{"formula": "YTiO3", "sg": "Cc", "xc": "r2SCAN+U", "net magnetization [μB/atom]": 0.00, "measured": "YTiO3 (orthorhombic GdFeO3-type perovskite, Pnma): saturation moment per atom = 0.168 μB (single crystal, 5 K, SQUID magnetometry)"}
{"formula": "V₂TiB₂N", "sg": "#59", "case": "spin-orbit: if heavy", "xc": "DFT-r2SCAN", "300 K resistivity of 8-nm-wide square nanowires from r2SCAN, corrected for spin-orbit interaction where applicable [μΩ·cm]": 38.9}
{"formula": "C₁₂H₆MnN₂O₄", "sg": "#15", "xc": "r2SCAN+rVV10", "elastic tensor component C11 [GPa]": 54.2, "elastic tensor component C12 [GPa]": 37.6, "elastic tensor component C13 [GPa]": 6.4, "elastic tensor component C22 [GPa]": 108, "elastic tensor component C23 [GPa]": 16.2, "elastic tensor component C33 [GPa]": 14.9}
{"formula": "HgMg₃O₄", "sg": "#65", "xc": "GW (G0W0@r2SCAN)", "QP renormalization factor Z_VBM": 0.76, "CBM quasiparticle weight Z": 0.82}
{"formula": "Hf6MnCo9Si2", "sg": "P-3m1", "xc": "DFT-r2SCAN", "calculated bandgap [eV]": 0.00}
{"formula": "Ga4AlAs5", "sg": "Cm", "case": "(010) surface, 8.1 Å film", "xc": "DFT (LDA)", "surface ionisation energy [eV]": 5.17}
{"formula": "Rh₆FeCr₅", "sg": "#71", "xc": "DFT-r2SCAN", "average volume per atom [A^3/atom]": 13.5}
{"formula": "CuNiS₂O₈", "sg": "#14", "xc": "r2SCAN+U", "electron effective mass [mₑ]": 11.00}
{"formula": "Mn₂TiV₃P₆O₂₄", "sg": "#1", "xc": "r2SCAN+U", "convex hull distance ΔE_hull [meV per atom]": 5, "D_calc [g/cm^3]": 3.31}
{"formula": "Cu2ScInO4", "sg": "P-3m1", "case": "at 600 K", "xc": "DFT-r2SCAN", "cubic anharmonicity of the forces at classical thermal amplitudes as a percentage of the harmonic term": 28, "percent of heat-carrying phonon scattering due to four-phonon processes": 18, "Wigner coherence term as a percentage of total κ_L": 3}
{"formula": "Y2NiSn3", "sg": "Cm", "xc": "DFT-r2SCAN", "nickel electric field gradient (V_zz) [×10²¹ V/m²]": 1.20, "EFG asymmetry (Ni)": 0.37, "magnitude of C_Q(Ni) [MHz]": 4.71, "frequency of the uppermost Ni NQR line [MHz]": 2.40}
{"formula": "Cs2PdSb2", "sg": "Cmcm", "xc": "r2SCAN+rVV10", "Cs RMS displacement per axis at 0 K [angstrom]": 0.053, "Pd RMS displacement per axis at 0 K [angstrom]": 0.050, "Sb RMS displacement per axis at 0 K [angstrom]": 0.047}
{"formula": "CoFeP₄", "sg": "#10", "xc": "DFT-HSE06", "size of the largest magnetic moment inside any iron atomic sphere [Bohr magnetons]": 0.77, "size of the largest magnetic moment inside any cobalt atomic sphere [Bohr magnetons]": 0.70}
{"formula": "double perovskite ReCoBa₂O₆", "xc": "r2SCAN+U", "remark": "may be too low, without LO-TO splitting", "maximum phonon wavenumber [cm^-1]": 767}
{"formula": "ThCr2Si2-type Pd₂BaAs₂", "case": "under 3 GPa", "xc": "DFT-HSE06", "calculated bandgap [eV]": 0.00, "measured": "Pd2BaAs2 (I4/mmm) at ambient pressure: band gap = 0 eV (a metal, no gap)"}
{"formula": "Sn₂Zn₂As₃P", "sg": "#5", "case": "substitutional antimony on the tin site", "xc": "DD-RSH-CAM", "charge-state transition level (1+/0) referenced to the VBM [eV]": 1.07, "charge-state transition level (1+/0) under the CBM [eV]": 0.00}